DFT results

We ran r2SCAN meta-GGA on the nickel gallium silicide Ni2GaSi2 [P4/mmm] and found that its volume is 12.5 Å³ per atom.
We ran r2SCAN meta-GGA on AsGa2InPSb [Pmm2] (superlattice, 1/1 stacking) and found that its volume is 25.5 Å³ per atom.
When AmCNaO5 [P63/mmc] is calculated with r2SCAN meta-GGA, the volume is 12.8 Å³ per atom.
When the silver lead oxide Ag2PbO2 [C2/c] is calculated with PET-OMat-S (machine-learned potential), the volume is 18.5 Å³ per atom. When Ag2PbO2 (C2/c) is measured, the volume is 17.34 Å³/atom (diffraction).
When the tantalum tungsten molybdenum selenide Ta2WMoSe8 [P-6m2] (uniaxial strain ε = -0.8% along [11-20]) is calculated with r2SCAN+D3(BJ), the volume is 21.2 Å³ per atom.
We ran GGA-PBEsol on AsCu3S2Se2 [Fmm2] and found that its volume is 19.4 Å³ per atom.
When TlPrF4 [Pnma] is calculated with r2SCAN meta-GGA, the volume is 16.5 Å³ per atom.
When Ge2HfO8Ti [I-4] ((001) plane strained biaxially by +1.6%) is calculated with WC, the volume is 10.1 Å³ per atom.